r2SCAN+SOC run on orthorhombic ordered Ba0.75Sr0.25O (No. 65), electron carriers finished: highest power factor over relaxation time (300 K) = 9.4 ×10¹⁰ W/(m K² s), highest power factor over relaxation time (600 K) = 29 ×10¹⁰ W/(m K² s), highest power factor over relaxation time (900 K) = 54 ×10¹⁰ W/(m K² s)
PET-OMAD-S+D3(BJ) (machine-learned potential) run on orthorhombic Al2Te5 (No. 36), +1% (001) biaxial strain finished: lowest optical phonon at the zone centre (negative if imaginary) = 26.36 cm⁻¹
DFT (r2SCAN) run on monoclinic AgPdZr2F11 (No. 12) finished: mean spins with what they induce (Pd) = 2 μB
DFT (r2SCAN) run on tetragonal BaSrSb (No. 129) finished: volume = 41 Å³/atom
DFT (r2SCAN) run on keatite (SiO2) (P43212) (remark: doubtful) finished: hole mass (harmonic mean over directions) = 3.158 m_e
DFT (PBEsol) run on TaNiGa (F-43m) finished: formation energy = -0.4 eV/atom
DFT (r2SCAN) run on hexagonal perovskite Ba3MgSb2O9 finished: mean electron effective mass = 0.42 m_e
r2SCAN+rVV10 run on triclinic C20H24Mo2N2O8 (No. 2) finished: electrons per atom (filled shells, C 2p) = 2.6, band centre from the valence band top (filled shells, C 2p) = -6.65 eV, electrons per atom (filled shells, O 2p) = 4.7, band centre from the valence band top (filled shells, O 2p) = -5.66 eV
DFT (r2SCAN) run on rhombohedral SrMg2Cu2Ge2 (No. 166) finished: plasma energy = 3.7 eV, root mean square Fermi speed = 0.68 ×10⁶ m/s, states of both spins at Fermi level = 0.22 per eV per atom, electron phonon coupling lambda = 0.23, transport electron phonon coupling = 0.22, phonon energy below which half of the transport coupling lies = 15 meV
DFT (r2SCAN) run on monoclinic Cs2K2IrO6 (No. 12) finished: electrons per atom (filled shells, O 2p) = 4.9, band centre from the valence band top (filled shells, O 2p) = -2.47 eV
DFT (r2SCAN) run on (10-10)-oriented δ-Ni2Al3 surface, top layer half a plane of Al, then NiAl finished: outer atoms move out from slab middle (Al) = -0.09 Å
DFT (r2SCAN) run on cubic WRh7 (No. 225) finished: volume = 14 Å³/atom
r2SCAN+rVV10 shifted to the HSE06 gap run on orthorhombic Rb2PdSb2 (No. 63) finished: calculated onset above band gap = 0.29 eV, onset of direct absorption at 10 per μm = 1.63 eV, direct absorption at 589 nm = 54 per μm, efficiency of an ideal solar cell 0.5 μm thick by direct absorption = 23.9 %
DFT (r2SCAN) run on cubic MgHfCu2 (No. 225) finished: mean Bader charge (Mg) = 1.57 e, mean Bader charge (Hf) = 1.34 e, mean Bader charge (Cu) = -1.46 e
PET-OMat-S (machine-learned potential) run on monoclinic ordered Ga0.25Al0.25In0.5As0.5P0.25Sb0.25 (No. 6) finished: shear modulus (Hill average) = 28.96 GPa, Young's modulus (Hill average) = 73.39 GPa, highest zone-centre vibration of the computed cell = 371.2 cm⁻¹, energy of mixing from GaAl3As2PSb and GaIn3As2PSb in the Pm structure = -3.437 meV/atom, Poisson's ratio (Hill average) = 0.267, Vickers hardness (empirical estimate) = 4.373 GPa
DFT (r2SCAN) run on hexagonal Pt2HfIn (No. 194) finished: quadrupole coupling size (In) = 413 MHz, highest NQR line (In) = 68.8 MHz
DFT (r2SCAN) run on monoclinic Y4NSeS2 (No. 10) finished: formation energy = -2.1 eV/atom
DFT (r2SCAN) run on SrTcN3 (C2/c) finished: volume = 17 Å³/atom
DFT (r2SCAN) run on trigonal Sr3HfGe2O9 (No. 164) finished: gap slope with pressure = 71.1 meV/GPa, calculated gap slope with log volume = -13.0 eV, calculated least direct gap slope with log volume = -13.7 eV, hydrostatic bulk modulus = 184 GPa
hybrid DFT (HSE06) run on (110)-oriented tetragonal In2GeSTe2 surface (No. 107), 11.8 Å thick layer (remark: doubtful) finished: work function = 4.1 eV
DFT (r2SCAN) run on orthorhombic YAsS3 (No. 40) (remark: signs depend on the cell's orientation) finished: second-harmonic coefficient (d33) = -10.4 pm/V, second-harmonic coefficient (d32) = -9.71 pm/V, second-harmonic coefficient (d31) = -6.13 pm/V
DFT (LDA) run on orthorhombic Au4InSn2 (No. 55) finished: calculated band gap = 0.0 eV
r2SCAN+rVV10 run on (101)-oriented tetragonal ZnSnBi2 surface (No. 122), top layer half a plane of Zn, then Bi finished: work function = 4.0 eV
DFT (r2SCAN) run on cubic GeS2 (No. 227) finished: formation energy = -0.2 eV/atom; vs experiment: GeS2 (P21/c): formation enthalpy = -125 kJ/mol, or -0.431 eV per atom (at 298 K, by fluorine bomb calorimetry)
DFT (r2SCAN) run on LaY2Ni4Zn2 (C2/m) finished: volume = 18 Å³/atom
DFT (r2SCAN) run on Hf2SnC MAX phase (No. 194) finished: elastic constant (C11) = 259 GPa, elastic constant (C12) = 66.2 GPa, elastic constant (C13) = 104 GPa, elastic constant (C33) = 264 GPa, elastic constant (C44) = 104 GPa
r2SCAN with HSE06 band edges run on low-temperature La2WO6, La_W center, 4a (0.04, 0.38, 0.13) (remark: further charges may be stable) finished: transition level above valence band (-1/-3) = 1.79 eV, transition level below conduction band (-1/-3) = 2.95 eV
DFT (r2SCAN) run on monoclinic Na3ScAl2Se6 (No. 12) finished: distance to the next valence band = 0.00 eV
r2SCAN+rVV10 with HSE06 band edges run on film of CaSe(100) on GaBO3(10-11) finished: valence offset (film less substrate) = 3.27 eV, conduction offset (film less substrate) = -0.19 eV
DFT (r2SCAN) run on (11-1)-oriented monoclinic Al3BN4 surface (No. 8) finished: surface energy = 1.9 J/m2
HSE12s run on Sn2TeS6 (P-31m) finished: calculated smallest direct gap = 2.014 eV
DFT (r2SCAN) run on BaIr2Al9 (P6/mmm) finished: colour CIELAB (L*) = 81, colour CIELAB (a*) = -4, colour CIELAB (b*) = 1, colour CIELAB (C*) = 5